DFT results

Cr3AgO8 [No. 2], neutral missing Cr atom (V(Cr)) (4-fold site), supercell size: 36 atoms by HSE06 (remark: doubtful) -> computed largest energy gap near the Fermi level 1.196 eV, computed HOMO-LUMO gap 1.196 eV, net spin magnetization integrated over the cell 3 Bohr magnetons, highest spin magnetic moment among all atomic sites 1.754 Bohr magnetons
K2HgTe2 [No. 72], substitutional Sb impurity at the Te site (Sb(Te)), sublattice concentration 1/12 by LDA (remark: doubtful) -> computed largest energy gap near the Fermi level 0.794 eV
Sn5S6Se4 [Cm], Ga substituting for Sn (next to 6 S), 1 in 10 by r2SCAN+D3(BJ) -> computed largest energy gap near the Fermi level 1.117 eV, computed HOMO-LUMO gap 0.000 eV [expt.: undoped SnS1.2Se0.8 (alloy, P-3m1): band gap 1.71 eV (300 K, piezoreflectance)]
IrSe2 [No. 62] by HSEsol -> computed largest energy gap near the Fermi level 0.800 eV, computed HOMO-LUMO gap 0.800 eV [expt.: optical gap 1.0 eV (300 K, direct, approximate)]
PdSeO3, neutral antisite Pd on the Se sublattice (Pd(Se)) in a sheet, supercell size: 40 atoms by HSE06 -> computed largest energy gap near the Fermi level 1.518 eV, computed HOMO-LUMO gap 1.518 eV
In3GaSe3S, substitutional Zn impurity at the Ga site (Zn(Ga)) (next to 1 In, 1 S and 2 Se) in a sheet, sublattice concentration 1/4 by HSE06 -> computed largest energy gap near the Fermi level 1.009 eV, computed HOMO-LUMO gap 0.873 eV, net spin magnetization integrated over the cell 1 Bohr magnetons, highest spin magnetic moment among all atomic sites 0.151 Bohr magnetons
Ca2SnO4 [Pbam], Pd substituting for Sn, 1 in 4 by GW (G₀W₀@HSE06) -> computed largest energy gap near the Fermi level 4.036 eV, computed HOMO-LUMO gap 4.036 eV [expt.: undoped Ca2SnO4 (Pbam): band gap 5.05 eV]
Al5P3AsSb [R3m] by HSE06 -> computed largest energy gap near the Fermi level 0.721 eV, computed HOMO-LUMO gap 0.721 eV
InGa2B2As5 [No. 160], substitutional Al impurity at the B site (Al(B)) (site 2 of 2), sublattice concentration 1/8 by HSE06 -> computed largest energy gap near the Fermi level 0.232 eV, computed HOMO-LUMO gap 0.232 eV
Ba2In2O5 [Ima2], Tl substituting for In (4-fold site), 1 in 8 by vdW-DF2 -> computed largest energy gap near the Fermi level 0.716 eV, computed HOMO-LUMO gap 0.716 eV [expt.: Ba2In2O5 (Ima2): optical gap 2.94 eV (at an unstated temperature, by diffuse reflectance spectroscopy, on a polycrystal)]
PtN2O2 [No. 166], substitutional Ni impurity at the Pt site (Ni(Pt)), sublattice concentration 1/7 by LDA+U -> computed largest energy gap near the Fermi level 0.821 eV, computed HOMO-LUMO gap 0.757 eV
Li2MnTeO6 [C2], neutral Te-on-Li antisite (6-fold site), 30-atom cell by HSE06 (remark: doubtful) -> computed largest energy gap near the Fermi level 2.067 eV
RbLi2SbSe4 [No. 121] by PBEsol -> computed largest energy gap near the Fermi level 1.189 eV, computed HOMO-LUMO gap 1.189 eV
alpha-PbO, substitutional Ta impurity at the Pb site (Ta(Pb)), sublattice concentration 1/16 by HSE06 -> computed largest energy gap near the Fermi level 1.268 eV, computed HOMO-LUMO gap 0.000 eV [expt.: undoped PbO (α, P4/nmm): band gap 1.96 eV (direct)]
chalcopyrite CuGaTe2, substitutional Se impurity at the Cu site (Se(Cu)), sublattice concentration 1/16 by HSE06 (remark: doubtful) -> computed largest energy gap near the Fermi level 0.688 eV [expt.: undoped CuGaTe2 (chalcopyrite, I-42d): band gap 1.2 eV (300 K)]